{"compound": "Mg2CdN2", "space_group": "I4/mmm", "method": "r2SCAN", "remark": "without LO-TO splitting", "highest optical phonon frequency at Γ [cm-1]": 639}
{"compound": "SrZn2As2", "space_group": "P-3m1, No. 164", "method": "r2SCAN", "remark": "without LO-TO splitting", "highest optical phonon frequency at Γ [cm-1]": 194}
{"compound": "YScO3", "space_group": "P63/mmc, No. 194", "method": "r2SCAN", "remark": "without LO-TO splitting", "highest optical phonon frequency at Γ [cm-1]": 694}
{"compound": "N", "space_group": "P63/mmc, No. 194", "measured": "N2 (Pa-3): highest zone-centre phonon = 2328 cm⁻¹ (Raman)", "method": "HSE06+D3", "remark": "without LO-TO splitting", "highest optical phonon frequency at Γ [cm-1]": 2556}
{"compound": "CuZn2AlS4", "space_group": "I-42m, No. 121", "method": "r2SCAN", "remark": "without LO-TO splitting", "highest optical phonon frequency at Γ [cm-1]": 435}
{"compound": "MgPt3O6", "space_group": "Cmmm", "method": "PBEsol", "remark": "without LO-TO splitting", "highest optical phonon frequency at Γ [cm-1]": 737}
{"compound": "NaReCl6", "space_group": "C2/m", "method": "r2SCAN+rVV10", "remark": "has imaginary modes; without LO-TO splitting", "highest optical phonon frequency at Γ [cm-1]": 380}
{"compound": "hexagonal FeGe", "space_group": "P6/mmm", "system": "-3.6% uniaxial strain along [1-100]", "measured": "unstrained FeGe (cubic B20, P213): highest zone-centre phonon = 290 cm⁻¹ (single crystal, far-infrared reflectivity)", "method": "HSE06", "remark": "without LO-TO splitting", "highest optical phonon frequency at Γ [cm-1]": 339}
{"compound": "Be2CdHgS4", "space_group": "I-4, No. 82", "method": "PET-OMat-S+D3(BJ) (machine-learned potential)", "remark": "without LO-TO splitting", "highest optical phonon frequency at Γ [cm-1]": 549}
{"compound": "InGa5P6", "space_group": "P-4m2", "method": "PBEsol", "remark": "without LO-TO splitting", "highest optical phonon frequency at Γ [cm-1]": 377}
{"compound": "Ta5Mo", "space_group": "P4/mmm, No. 123", "method": "PBEsol", "remark": "without LO-TO splitting", "highest optical phonon frequency at Γ [cm-1]": 212}
{"compound": "GaAl3P2Sb2", "space_group": "P-4m2, No. 115", "method": "PET-OMat-S (machine-learned potential)", "remark": "without LO-TO splitting", "highest optical phonon frequency at Γ [cm-1]": 391}
{"compound": "BaInCuS3", "space_group": "Cmcm, No. 63", "method": "PET-OMAD-S (machine-learned potential)", "remark": "without LO-TO splitting", "highest optical phonon frequency at Γ [cm-1]": 276}
{"compound": "C2H5KN3O3PS2", "space_group": "P-1, No. 2", "method": "r2SCAN+rVV10", "remark": "without LO-TO splitting", "highest optical phonon frequency at Γ [cm-1]": 3476}
{"compound": "Ag2GaAlSe4", "space_group": "I-4", "method": "r2SCAN+rVV10", "remark": "without LO-TO splitting", "highest optical phonon frequency at Γ [cm-1]": 355}
{"compound": "V6MoFe", "space_group": "P4/mmm, No. 123", "method": "PET-OMat-S (machine-learned potential)", "remark": "without LO-TO splitting", "highest optical phonon frequency at Γ [cm-1]": 301}
{"compound": "Ni3Al4", "space_group": "R-3m, No. 166", "method": "MACE-MPA-0 (machine-learned potential)", "remark": "without LO-TO splitting", "highest optical phonon frequency at Γ [cm-1]": 300}
{"compound": "In2SiSeS2", "space_group": "P-1, No. 2", "method": "r2SCAN+rVV10", "remark": "without LO-TO splitting", "highest optical phonon frequency at Γ [cm-1]": 549}
{"compound": "NbW3Al4", "space_group": "Pm", "system": "on the lattice of Ti3NbAl4", "method": "r2SCAN", "remark": "without LO-TO splitting", "highest optical phonon frequency at Γ [cm-1]": 378}
{"compound": "Ba3Sc2O5Te", "space_group": "P4/mmm, No. 123", "method": "r2SCAN", "remark": "without LO-TO splitting", "highest optical phonon frequency at Γ [cm-1]": 725}
{"compound": "WFeCoSi", "space_group": "F-43m, No. 216", "method": "optB88-vdW", "remark": "without LO-TO splitting", "highest optical phonon frequency at Γ [cm-1]": 277}
{"compound": "W3MoS5Se3", "space_group": "P3m1, No. 156", "system": "under uniaxial strain of -0.8% in the [11-20] direction", "method": "rVV10", "remark": "without LO-TO splitting", "highest optical phonon frequency at Γ [cm-1]": 438}
{"compound": "GaGe2Sb", "space_group": "I-42d, No. 122", "method": "PBEsol", "remark": "without LO-TO splitting", "highest optical phonon frequency at Γ [cm-1]": 269}
{"compound": "rock-salt MgSe", "system": "at 1.5 GPa", "method": "PBEsol", "remark": "without LO-TO splitting", "highest optical phonon frequency at Γ [cm-1]": 203}